Computed values

Compound & Symmetry & measured & Method & Result \\
\hline
Ba$_{4}$Mo$_{2}$SO$_{7}$ & C2/m, monoclinic & - & r2SCAN & unit-cell edge length a 5.897 Å; cell length b 13.63 Å; c 5.883 Å; density 6.234 g/cm^3; ⟨d$_{NN}$⟩ 2.240 Å; β angle of the conventional unit cell 94.47 ° \\
LaCo$_{2}$GeSi & I4mm, tetragonal & - & r2SCAN & unit-cell edge length a 3.980 Å; c 10.42 Å; density 7.192 g/cm^3; ⟨d$_{NN}$⟩ 2.456 Å \\
tantalum(V) nitride & Cmcm, orthorhombic & a = 3.886, b = 10.212, c = 10.262 Å (diffraction, on the paper's own axes) & revPBE+D3 & unit-cell edge length a 3.883 Å; cell length b 10.232 Å; c 10.258 Å \\
HfGe$_{2}$Si$_{3}$N$_{8}$ & R$\bar{3}$m, rhombohedral & - & HSE06 & unit-cell edge length a 5.706 Å; c 14.25 Å \\